Computed values

Q: What does r2SCAN+rVV10 give for ZnGa2Cl6 [C2/c]?
A: The field gradient Vzz (Zn) is -3.13 ×10²¹ V/m², the field gradient's asymmetry (Zn) is 0.99, the quadrupole coupling size (Zn) is 9.23 MHz, the highest NQR line (Zn) is 2.45 MHz, the field gradient Vzz (Ga) is -12.6 ×10²¹ V/m² and the field gradient's asymmetry (Ga) is 0.55.

Q: What does PBE+D3 give for orthorhombic GdAlO3?
A: The volume is 10.4 Å³/atom.
In experiments on it, the volume is 10.38 Å³/atom (295 K, diffraction).

Task: estimate the r2SCAN+rVV10 result for C11H13CuNO6 [P21].
Answer: energy above hull 179 meV/atom, cohesive energy 4.86 eV/atom and density 1.79 g/cm³

Q: What does DFT-LDA give for ScTaO4 [I-4m2] (-0.75% uniaxial strain along [001])?
A: The lowest optical phonon at the zone centre (negative if imaginary) is 112.3 cm⁻¹.

Q: What does r2SCAN meta-GGA give for monoclinic Y6Ag2N [P21/c]?
A: The formation energy is -0.56 eV/atom.

Q: What does r2SCAN meta-GGA give for NiInCr4Se8 [F-43m] (at 300 K)?
A: The cubic forces at classical thermal displacements percent of harmonic is 18, the four phonon percent of heat carrying phonons scattering is 7 and the tunnelling percent of conductivity is 2.

Task: estimate the HSE06 + spin-orbit coupling result for tetragonal Ba2Ca2BiPO [I4mm].
Answer: undoped Seebeck coefficient (600 K) -10 μV/K and undoped Seebeck coefficient (900 K) -6 μV/K

Task: estimate the Meep, on r2SCAN with the gap of HSE06 result for tetragonal KCdSb [P4/nmm].
Answer: wire-grid extinction ratio at 365 nm 28.2 dB and wire-grid transmittance at 365 nm 65 %

Task: estimate the r2SCAN+rVV10 result for P-4m2 AlInAs2(100) [zincblende (110)] on Immm K2PtS2(011).
Answer: work of separation 0.418 J/m², shortest distance across 2.74 Å and interface dipole 2.00 eV

Task: estimate the r2SCAN + spin-orbit coupling result for orthorhombic ordered HgSe0.75S0.25 [Pmn21] (remark: The undoped crystal's own electrons and holes change the coefficient by 10 μV/K or more up to 10¹⁹ per cm³ at 300 K, up to 10²⁰ at 600 K and up to 10²⁰ at 900 K, and the second set's often at heavier doping and lower temperature too. Those values, of which some even have their sign reversed, hang on the gap, and on giving electrons and holes the same relaxation time. r2SCAN usually makes a gap too narrow. HSE06 gives these bands a gap of 0.01 eV).
Answer: undoped conductivity over relaxation time (a, 300 K) 0.87 ×10¹⁸ per Ω m s, undoped conductivity over relaxation time (a, 600 K) 2.2 ×10¹⁸ per Ω m s, undoped conductivity over relaxation time (a, 900 K) 3.8 ×10¹⁸ per Ω m s, undoped conductivity over relaxation time (b, 300 K) 0.81 ×10¹⁸ per Ω m s, undoped conductivity over relaxation time (b, 600 K) 2.1 ×10¹⁸ per Ω m s and undoped conductivity over relaxation time (b, 900 K) 3.7 ×10¹⁸ per Ω m s

Task: estimate the r2SCAN+rVV10 shifted to the HSE06 gap result for monoclinic RuHBr4 [C2/c].
Answer: calculated onset above band gap 0.06 eV, onset of direct absorption at 10 per μm 1.93 eV and efficiency of an ideal solar cell 0.5 μm thick by direct absorption 21.6 %

Q: What does r2SCAN+rVV10 give for InAsSe [Pnma]?
A: The exfoliation energy is 21.8 meV/Å², the exfoliation energy is 106 meV/atom, the layer ionisation energy is 5.56 eV and the layer electron affinity is 4.14 eV.

Task: estimate the r2SCAN meta-GGA result for tetragonal VPdPt2 [I4/mmm].
Answer: formation energy -0.49 eV/atom

Q: What does r2SCAN meta-GGA give for monoclinic NiPtSi2 [P21/m]?
A: The logarithmic mean energy of the phonons that couple in r2SCAN is 19.3 meV, the London penetration depth without defects in r2SCAN is 50 nm, the coherence length without defects in r2SCAN is 967 nm and the product of λ and the phonons' mean square energy in r2SCAN is 275 meV².

Q: What does r2SCAN+U give for MgNiW2O8 [P1] (at 600 K)?
A: The lattice thermal conductivity within one 100 nm grain (a) is 2.6 W/(m K), the lattice thermal conductivity within one 100 nm grain (b) is 2.3 W/(m K) and the lattice thermal conductivity within one 100 nm grain (c) is 1.8 W/(m K).

Task: estimate the HSE06 hybrid DFT result for cubic Ba2PdNbO6 [Fm-3m].
Answer: sizes of the largest moments within atomic spheres (Pd) 0.65 μB